Calculated properties

According to isotropic Eliashberg theory in PBEsol, intermetallic Zr5Os (C2/m, #12) has a superconducting Tc within the isotropic approximation to Eliashberg theory of 7.0 K.
At the the Hubbard-I limit (on PBEsol, with multiplets scaled to measurement) level, KSmPdO3 (C2/m) shows a f-ion valence in the Hubbard-I approximation of 3 and an energy to transfer an electron from the valence band to the f shell (Hubbard-I) of 3.4 eV.
At the PBE level, AlB2-type plutonium diboride shows a site magnetic moment (max.) of 3.96 Bohr magnetons, a μ0M of 0.00 T, a Fermi-level spin polarization magnitude of 0.0 % and an energy by which FM order is favored over the best competing order of -167 meV per magnetic atom.
At the r²SCAN level, Cs4Sn2S5 (Cm) shows a calculated energy gap of 2.6 eV.